Simulation summary

Crystal  Space group  System  Theory  Mean atomic volume [A^3/atom]  experiment
spinel MgSc2Se4  Fd-3m, No. 227  -  DFT-LDA  23.7  -
BiSSbTe2  R3m, No. 160  -  r2SCAN+rVV10  30.9  -
TiNbRh6In4  I4/mmm  -  HSE12s  16.1  -
InSiSe3  R-3  -  rev-vdW-DF2  25.1  -
Al5AsIn2Sb6  R3m, No. 160  (0001) biaxial strain, ε = -3%  PET-MAD-S 1.6 (machine-learned potential)  28.8  -
Mn2Al  Fmmm  -  PET-OMat-S (machine-learned potential)  11.5  -
ordered K0.5Rb0.5AlSi  P4mm, No. 99  -  DFT-LDA  24.3  -
NiPd3Zn  C2/c, No. 15  -  r²SCAN  13.8  -
LiNi3  Pm-3m, No. 221  -  r²SCAN  10.5  -
Br2CDyHo  P3m1, No. 156  -  r2SCAN+rVV10  23.3  -
BaCs12I14  R-3, No. 148  -  r²SCAN  50.2  -
BiCsF6  R-3, No. 148  -  r2SCAN+rVV10  17.7  volume = 18.78 Å³/atom (diffraction)
CuScZn2  Cmcm, No. 63  -  r²SCAN  15.5  -
Al2Co4MnSc  I41/amd, No. 141  -  r²SCAN  12.4  -
Co4Cu5Ni  Cm, No. 8  (100) biaxial strain, ε = -1.2%  GGA-PBEsol  10.7  -
AsV  P63/mmc, No. 194  -  r²SCAN  16.7  -
ordered Sr0.75Ca0.25Sb2  Cm, No. 8  -  r²SCAN  31.9  -
Cd2Ga6Hf3Zn  C2/m, No. 12  -  PET-OMat-S (machine-learned potential)  17.9  -
RuSi2Ti2  C2/m, No. 12  -  TM  14.5  -
Al2Y  P63/mmc, No. 194  -  revTPSS  20.0  -
Te2W  P-6m2, No. 187  -  rev-vdW-DF2  26.0  -
Sc4MoN4  Cmcm  -  r²SCAN  12.0  -
HSeY  P-6m2, No. 187  -  r2SCAN+rVV10  16.5  -
Au2RhSc3  P4/mmm, No. 123  -  r²SCAN  18.4  -
C14H10N6S4Zn  P21212, No. 18  -  r2SCAN+rVV10  12.5  -
Rb2PtBr3Cl  Amm2  -  r2SCAN+rVV10  34.5  -
LiO2Rb5Te  P4/mmm, No. 123  -  r2SCAN+rVV10  32.1  -
La2Rh  R-3m, No. 166  (0001) biaxial strain, ε = -2.4%  HSE  32.4  -
C18H14N2S4  P21/c  +1% biaxial strain in the (100) plane  PET-OMAD-S+D3(BJ) (machine-learned potential)  10.7  unstrained C18H14N2S4 (P21/c): volume = 11.28 Å³/atom (295 K, diffraction)
NpSb2Te6Tl3  C2/m, No. 12  -  r2SCAN+rVV10  34.3  -
Mg2Si  Fm-3m  -  HSE  21.2  volume = 21.22 Å³/atom (diffraction)
Hf3TiAs4  P3m1  -  r²SCAN  19.2  -